Laboratory data

[measured] Ba8CoNb6O24 (8H perovskite, P-3m1, 39 atoms per cell): unit cell volume = 548 Å³
[measured] NpCl4 (tetragonal, I41/amd, Z = 4): unit cell volume = 511 Å³
[measured] SmAlO3 (rhombohedral, R-3c, hexagonal axes, Z = 6, 1123 K, hexagonal cell): unit cell volume = 321 Å³
[measured] ThO2 (Fm-3m, 12 atoms per cell, diffraction): unit cell volume = 176 Å³
[measured] Ga6Pu (Ga6Pu type, P4/nbm, Z = 2): unit cell volume = 269 Å³
[measured] OsS2 (erlichmanite (pyrite type), Pa-3, 12 atoms per cell, synthetic): unit cell volume = 178 Å³
[measured] Rb2FeF4 (K2NiF4 type, I4/mmm, 14 atoms per cell): unit cell volume = 236 Å³
[measured] MnO2 (pyrolusite (β, rutile type), P42/mnm, Z = 2): unit cell volume = 55 Å³
[measured] CdC4ON2H7S2I (P21/c, 72 atoms per cell, 293 K, diffraction): unit cell volume = 1050 Å³
[measured] LiPN2 (I-42d, Z = 4): unit cell volume = 149 Å³
[measured] C2S3 (P21/c, Z = 4, 293 K, diffraction): unit cell volume = 392 Å³
[measured] CsFeF3 (P63/mmc, 30 atoms per cell, diffraction): unit cell volume = 489 Å³
[measured] Zr (α (hexagonal), P63/mmc, 2 atoms per cell, 293 K): unit cell volume = 47 Å³
[measured] Nb13CuO33 (C2/m, Z = 2, 294 K, diffraction): unit cell volume = 1320 Å³
[measured] K2TiH2O3F4 (P21/c, Z = 4, diffraction): unit cell volume = 636 Å³
[measured] K3B6BrO10 (R3m, hexagonal axes, Z = 3, 296 K, diffraction): unit cell volume = 787 Å³
[measured] YbC3O5N9H2 (Fmm2, Z = 4, 296 K, diffraction): unit cell volume = 1040 Å³
[measured] NdSeClO3 (Pnma, 48 atoms per cell, single crystal, single-crystal diffraction): unit cell volume = 810 Å³
[measured] H6C4SN2O4 (P212121, Z = 4, 293 K, diffraction): unit cell volume = 679 Å³
[measured] ZnO (zinc blende, F-43m, 8 atoms per cell): unit cell volume = 89 Å³
[measured] HoCo3B2 (P6/mmm, 6 atoms per cell, diffraction): unit cell volume = 66 Å³
[measured] NiAs (NiAs type, P63/mmc, 4 atoms per cell, 298 K): unit cell volume = 57 Å³
[measured] TbB4 (tetragonal, P4/mbm, 20 atoms per cell): unit cell volume = 204 Å³
[measured] Zr5Ge3 (Mn5Si3 type, P63/mcm, 16 atoms per cell): unit cell volume = 310 Å³
[measured] Ag9In4 (Al4Cu9 type, P-43m, 52 atoms per cell): unit cell volume = 977 Å³
[measured] Ti2Co21B6 (Fm-3m, Z = 4, 298 K): unit cell volume = 1170 Å³
[measured] Ba3Si6(NO6)2 (P-3, 23 atoms per cell): unit cell volume = 316 Å³
[measured] V2MgO4 (spinel, Fd-3m, Z = 8): unit cell volume = 597 Å³
[measured] Ag8GeS6 (Pna21, Z = 4, 298 K, powder XRD): unit cell volume = 1200 Å³
[measured] HfN (fcc, Fm-3m, 8 atoms per cell): unit cell volume = 92 Å³
[measured] TbBi2BrO4 (P4/mmm, 8 atoms per cell, diffraction): unit cell volume = 138 Å³
[measured] TlNiF3 (cubic perovskite, Pm-3m, Z = 1, metastable high-pressure phase): unit cell volume = 69 Å³